1. rubidium beryllium selenide (Rb2Be3Se4) (Ibam, #72): r2SCAN mean Rb Bader volume 26.4 Å3, mean Be Bader volume 2.4 Å3, mean Se Bader volume 36.8 Å3
2. rock-salt NaI: rVV10 G_iso 9.76 GPa, effective isotropic Young modulus Y 24.9 GPa, Poisson coefficient ν in the isotropic approximation 0.276, c11 38.2 GPa, c12 8.7 GPa, c13 8.7 GPa; vs expt.: shear modulus = 8.4 GPa, Young's modulus = 21.85 GPa (NaCl structure, polycrystal, 298 K, Voigt-Reuss-Hill average of single-crystal constants, from single-crystal elastic constants), Poisson's ratio = 0.27 (polycrystal, 298 K), C11 = 30.07 GPa (cubic, single crystal, 300 K), C12 = 8.9 GPa (NaCl type, single crystal, 298 K)
3. yttrium copper selenide (YCu3Se3) (R-3, #148): r2SCAN E_hull 17 meV/atom, cohesive energy per atom 4.21 eV/atom, theoretical density 6.21 g/cm3; vs expt.: YCu3Se3 (trigonal, P-3): density = 5.8 g/cm³ (X-ray)
4. intermetallic Ta6CoSn2 (P31m, #157), neutral interstitial H atom (H_i), 27-atom cell, from the pure elements: PBEsol defect formation enthalpy ΔHf -0.21 eV
5. C6Br4O6Ru2 (C2/m, #12), at 8 GPa: evGW0@r2SCAN calculated direct band gap 4.585 eV
6. Mn2Co5GeB2 (P4/mbm, #127): r2SCAN ρλ along the worst axis 26.6 ×10⁻¹⁶ Ω m², spin polarization of the current 37 %
7. BaZnF4 (Cmc21), electrons: HSE06 + SOC Seebeck coefficient (1e+18 cm⁻³ doping, 600 K) -499 μV K⁻¹, Seebeck coefficient (1e+19 cm⁻³ doping, 600 K) -303 μV K⁻¹, Seebeck coefficient (1e+20 cm⁻³ doping, 600 K) -128 μV K⁻¹
8. Ag2CdGeS4 (I-42m): HSE06 + SOC ni(900 K) 2.1e+15 per cm³
9. CuAu-ordered AgInSe2: PBEsol cell volume per atom 27.3 A^3/atom; vs expt.: AgInSe2 (I-42d): volume = 27.27 Å³/atom (diffraction)
10. neodymium manganese oxide (NdMnO4) (I4_1/amd, #141): r2SCAN+U bulk modulus B0 125 GPa
11. iron beryllium boride (Fe4Be21B3) (R-3m, #166): r2SCAN theoretical density 3.38 g/cm3, signed distance to the hull of all other phases (positive above) 76 meV/atom, cohesive energy per atom 4.22 eV/atom, Fermi-level density of states 0.17 per eV per atom
12. silver titanium fluoride (Ag2TiF7) (C2/c, #15): r2SCAN site-averaged Ag spin moment (incl. induced contributions) 0.50 μB
13. TaRuIrPt (Pmmm): r2SCAN reflectivity (450 nm) 61 %, reflectivity (550 nm) 61 %, reflectivity (633 nm) 58 %, reflectivity (650 nm) 58 %
14. Nb6CN2 (P312, #149): HSE06 ΔHf -0.95 eV/atom
15. silver cobalt iridium fluoride (AgCoIrF6) (P-31c, #163), at 300 K: r2SCAN+U lattice thermal conductivity (kL) 1.7 W/(m K), isotopically pure lattice thermal conductivity 1.7 W/(m K), phonon thermal conductivity for a grain size of 100 nm 1.5 W/(m K), phonon thermal diffusivity 0.68 mm²/s, isochoric volumetric heat capacity 2.46 MJ/(m³ K), specific-heat-weighted anharmonic phonon linewidth in percent of frequency 3.5
16. scandium gallium telluride (Sc4GaTe3) (P2/c, #13): r2SCAN mean Sc Bader volume 12.6 Å3, mean Ga Bader volume 32.7 Å3, mean Te Bader volume 38.2 Å3
17. Ag3OF2 (C2/m): r2SCAN + SOC oxygen orbital moment m_orb for the [−0.83 0 1] spin direction -0.021 μB, O orbital moment for magnetization along the b axis -0.008 μB
18. OsSbTe (P2_1/c, #14): r2SCAN bulk modulus B0 132 GPa
19. magnesium titanium nickel antimonide (MgTiNi2Sb2) (I-42d, #122), substitutional Co impurity at the Ni site (Co_Ni), 1 in 8: HSE06 calculated largest gap near EF 0.541 eV, calculated HOMO-LUMO gap 0.000 eV; vs expt.: undoped MgTiNi2Sb2 (alloy, F-43m): band gap = 0.22 eV (thermal activation of electrical conductivity)
20. calcium iridium oxide (Ca2Ir3O8) (C2/m, #12): r2SCAN elastic stiffness constant C44 43.9 GPa, elastic stiffness constant C55 45.3 GPa, elastic stiffness constant C66 23.2 GPa, elastic stiffness constant C15 -5.8 GPa, elastic stiffness constant C25 -4.7 GPa, elastic stiffness constant C35 -12.4 GPa
21. antifluorite Li2O, substitutional vanadium impurity at the Li site, in the growth that favours it most: r2SCAN with HSE06 band edges ΔEf(q = +4) with the Fermi energy at the VBM -5.55 eV, ΔEf(q = +3) with the Fermi energy at the VBM -5.46 eV, ΔEf(q = +2) with the Fermi energy at the VBM -4.32 eV, ΔEf(q = +1) with the Fermi energy at the VBM -0.76 eV, ΔEf(q = 0) with the Fermi energy at the VBM 3.97 eV, ΔEf(q = -1) with the Fermi energy at the VBM 9.73 eV
22. intermetallic Ba2Mg6Au3 (P-62m, #189): r2SCAN plasma frequency 3.77 eV, RMS Fermi velocity 5.19 ×10⁵ m/s, figure of merit ρ0λ 19.5 ×10⁻¹⁶ Ω m², minimum plasma energy ħω_p 3.32 eV, maximum plasma energy ħω_p 4.53 eV, product of resistivity and electron mean free path along the most favourable axis 13.8 ×10⁻¹⁶ Ω m²
23. BeGaBO4 (R-3, #148): r2SCAN, at 300 K with vibrations mean atomic volume at T = 300 K (r²SCAN, lattice vibrations included) 9.03 A^3/atom
24. B2 KF: r2SCAN conduction-band density-of-states effective mass 0.51 mₑ, electron effective density of states (Nc) at 300 K 9e+18 per cm³, energy separation to the next conduction band 1.33 eV, effective mass of a hole (m*h) 4.1 mₑ, density-of-states mass md* for holes 14 mₑ, effective density of states in the valence band at 300 K 1.3e+21 per cm³